Computed values

We ran DFT-LDA on cubic LaN2 (Fm-3m, cubic) (remark: without LO-TO splitting) and found that its highest optical phonon frequency at Γ is 298 cm^-1.
In experiments on unstrained AlP (zincblende, F-43m), the zone-centre TO phonon is 439.4 cm⁻¹ (single crystal). We ran DFT (PBEsol) on zinc-blende AlP (F-43m) (-1% uniaxial strain along [001]) (remark: without LO-TO splitting) and found that its highest optical phonon frequency at Γ is 436 cm^-1.
When D022 Al3Ti (P = 6 GPa) is calculated with EAM (force field) (remark: doubtful: it relaxed to a cell whose proportions differ from the given one's by over 8%; without LO-TO splitting), the highest optical phonon frequency at Γ is 427 cm^-1.
As measured, Cs2TeCl6 (Fm-3m) has a highest zone-centre phonon of 289 cm⁻¹ (single crystal, Raman). We ran DFT (PBEsol) on vacancy-ordered double perovskite Cs2TeCl6 (Fm-3m) (remark: without LO-TO splitting) and found that its highest optical phonon frequency at Γ is 277 cm^-1.
In experiments on O2Sn (P42/mnm), the highest zone-centre phonon is 779.5 cm⁻¹ (rutile, powder, 80 K, Raman spectroscopy). When cassiterite (O2Sn) is calculated with PET-OMAD-S (machine-learned potential) (remark: without LO-TO splitting), the highest optical phonon frequency at Γ is 723 cm^-1.
We ran DFT (r2SCAN) on cubic Ga5O12Sc3 (Ia-3d, cubic) (remark: without LO-TO splitting) and found that its highest optical phonon frequency at Γ is 795 cm^-1.
When MoSiC2 (R3m) is calculated with DFT (PBEsol) (remark: without LO-TO splitting), the highest optical phonon frequency at Γ is 779 cm^-1.
We ran DFT (PBEsol) on δ-Al3Pd2 (remark: without LO-TO splitting) and found that its highest optical phonon frequency at Γ is 339 cm^-1.
We ran DFT (PBEsol) on orthorhombic C2Cs2N7Na3 (Fmm2, orthorhombic) (remark: without LO-TO splitting) and found that its highest optical phonon frequency at Γ is 2139 cm^-1.
When rhombohedral B2O6TiZn (R-3, rhombohedral) is calculated with r2SCAN+rVV10 (remark: without LO-TO splitting), the highest optical phonon frequency at Γ is 1221 cm^-1.
When monoclinic Cu2NbTi (P2/m, monoclinic) is calculated with SevenNet-l3i5 (machine-learned potential) (remark: without LO-TO splitting), the highest optical phonon frequency at Γ is 237 cm^-1.
When matlockite-type BrFPb is calculated with PET-OMAD-S (machine-learned potential) (remark: without LO-TO splitting), the highest optical phonon frequency at Γ is 254 cm^-1.